Experimentally, CeC2 (I4/mmm) has an ordered moment of 1.74 μB (for Ce, at 5 K, by neutron diffraction, on a powder). We ran LAK on CaC2-type CeC2 and found that its spin moment of Ce is 0.92 μB.